compound	symmetry	system	expt.	theory	remark	result
magnesium selenide	P42/mnm	at 3 GPa	-	PET-OMAD-S (machine-learned potential)	-	atomic volume 25 Å³ per atom
CsSc3Th2Se6	R-3m	-	-	r2SCAN	-	density 6.64 g/cm³; cohesive energy (E_coh) 5.08 eV/atom; density of states at the Fermi energy 0.722 per eV per atom
NaCuZrTe3	Pnma	-	-	r2SCAN+rVV10	-	mean Bader charge on sodium atoms 0.86 e; mean Bader charge on copper atoms 0.14 e; mean Bader charge on zirconium atoms 1.79 e; mean Bader charge on tellurium atoms -0.93 e
TiIr2Ga2	Pmmn	-	-	r2SCAN	-	average interband ε₂ between 800 and 2500 nm 27
YScO2S	P4mm	-	-	r2SCAN	-	sulfur 3p occupation number per atom 4.9; occupied S 3p band centre relative to the VBM -1.18 eV
Ag2In2GeS6	Cc	-	-	r2SCAN shifted to the HSE06 gap	-	refractive index at 589 nm for light polarized along b 2.57; refractive index at 32° from [001] at a wavelength of 589 nm 2.61; 589 nm refractive index along an indicatrix axis inclined at 13° to a 2.62
Sr3SiO	Pnma	interstitial H	-	DD-RSH-CAM	further charges may be stable	(-/+) transition level above the valence band 0.59 eV; (-/+) transition level below the conduction band 0.06 eV
a-C:H (19 at.% H, mass density 3.125 g cm⁻³)	-	-	-	r2SCAN+rVV10	a learned potential made the glass; the glass is under strong stress	minimum thermal conductivity κ_min at 300 K from the Cahill model 1.9 W/m-K; κ_min (Cahill-Pohl, high-T limit) 6.6 W/m-K; speed of sound (longitudinal) 16.2 km/s; transverse acoustic velocity 9.91 km/s
Ba2CN2BrI	Cm	at 3 GPa	-	PBE0	-	calculated electronic band gap 5.7 eV
Rb3Rh2I9	P63/mmc	-	-	vdW-DF-cx	-	density 5.08 g/cm³; formation energy with respect to competing phases 18 meV per atom
33R-silicon carbide	-	-	SiC (phase not stated): electron mass 0.6 m_e (mean value)	r2SCAN	-	electron effective mass 0.47 m0
AgOF	P-1	-	-	r2SCAN	-	electron DOS mass mde 2.6 m0; effective density of states at the conduction band edge at 300 K 1.1e+20 cm^-3; energy separation to the next conduction band of the same spin 0.39 eV; hole effective mass mh* 1.4 m0; density-of-states mass md* for holes 3.5 m0; Nv at 300 K 1.6e+20 cm^-3
ordered Cd0.5Zn0.5Te	Cm	-	-	HSE06+SOC	-	900 K thermoelectric power (TEP) without doping -610 uV/K
wurtzite zinc telluride	P63mc	-	ZnTe (zinc blende, F-43m): highest zone-centre phonon 177 cm⁻¹ (single crystal, 300 K, off-resonance Raman)	r2SCAN	without LO-TO splitting	ω_max(Γ) 177 cm⁻¹
C6H8FeN8O2S2	C2/c	-	-	r2SCAN+rVV10	-	spin splitting between the valence band edges 1.39 eV; absolute difference between majority- and minority-spin CBM energies 0.53 eV
Sr7Ga4HfTa4O24	R3	-	-	r2SCAN	-	magnetization M 0.0 μ_B/atom